First-principles data

Formula & Space group & System & Functional & Result & lab value \\
\hline
FrTlCl$_3$(110) & Fm-3m, no. 225 & 7.8 Å thick film & HISS & computed smallest direct gap 3.655 eV & - \\
C5H5ClIAs & P2_1/m, #11 & - & LDA & computed smallest direct gap 2.459 eV & - \\
calcium metavanadate & C2/m, no. 12 & +1.2% (001) biaxial strain & AK13 & computed smallest direct gap 3.111 eV & - \\
CsKZrF6 & P312 & - & HSE06 & computed smallest direct gap 8.912 eV & - \\
zinc-blende BP & F-43m & +1.5% shear strain between [001] and [110] & r²SCAN & computed smallest direct gap 3.446 eV & BP (F-43m): smallest direct gap 4.25 eV (film, photo- and electroreflectance) \\
Al2TeO6 & P-31m & +3% biaxial strain in the (11-20) plane, other dimensions held & HSE06 & computed smallest direct gap 3.030 eV; hole mass (harmonic mean over directions) 0.940 m_e; energy relative to the unstrained cell 28.61 meV/atom; mean in-plane stress, positive in tension 15.92 GPa & - \\
SrAsH & P21/m & +1.6% biaxial strain in the (010) plane, other dimensions held & HSE06 & computed smallest direct gap 1.447 eV; energy relative to the unstrained cell 2.804 meV/atom; mean in-plane stress, positive in tension 1.210 GPa & - \\
In$_2$Ga$_3$Al$_2$P$_7$ & R3m, no. 160 & uniaxial [1-100] strain of +1.5%, laterally clamped & optB88-vdW & computed smallest direct gap 0.991 eV & - \\
silver aluminum selenide & P4$_2$/m, no. 84 & - & HSE06 & computed smallest direct gap 3.727 eV & AgAlSe2 (I-42d): band gap 2.55 eV \\
Hg3PbS3Te & Pmn21 & - & HSE06 & computed smallest direct gap 1.435 eV; hole mass (harmonic mean over directions) 0.592 m_e & - \\
MgBeHg2S4 & I-42m & - & EV93 & computed smallest direct gap 1.679 eV & - \\
BeCdSiO$_4$ & I-4, no. 82 & - & DD-RSH-CAM & computed smallest direct gap 7.285 eV & - \\
Ca$_2$H$_2$BrI & P4mm, no. 99 & with the lattice vectors of Sr$_2$H$_2$BrI & r2SCAN+D3(BJ) & computed smallest direct gap 4.023 eV & - \\
Mg$_2$ZnO$_3$ & Immm, no. 71 & shear strain of +1.2% between the [010] and [100] directions & DD-RSH-CAM & computed smallest direct gap 6.823 eV & - \\
Sc4TiO8 & C2/m & - & rev-vdW-DF2 & computed smallest direct gap 2.879 eV & - \\
C$_6$H$_8$O$_4$ & P1, no. 1 & - & rVV10 & computed smallest direct gap 3.179 eV & - \\
bismuth oxyselenide & I4/mmm, no. 139 & - & HSE06 & computed smallest direct gap 2.179 eV & - \\
ScSb$_3$Se$_4$Te$_2$ & - & 2D form & r²SCAN & computed smallest direct gap 1.327 eV & - \\
Na$_2$Te$_5$ & C2/m, no. 12 & - & HSE06 & computed smallest direct gap 0.682 eV & - \\
Ca$_3$ZrTi$_2$O$_9$ & P-3m1, no. 164 & - & HSE06 & computed smallest direct gap 4.034 eV; hole mass (harmonic mean over directions) 1.259 m_e & - \\
bromoform (CHBr3) & P63 & - & HSE06+D3 & computed smallest direct gap 5.236 eV & - \\
Ag$_2$CuPS$_4$(100) & I-4, no. 82 & 11.1 Å thick film & HSE06 & computed smallest direct gap 2.974 eV & - \\
BeCdGeTe$_4$ & I-4, no. 82 & - & r2SCAN0 & computed smallest direct gap 2.447 eV & - \\
BeO & P42/mnm & +1.2% biaxial strain in the (001) plane & r2SCAN+rVV10 & computed smallest direct gap 7.867 eV & unstrained BeO (wurtzite, P63mc): band gap 10.6 eV \\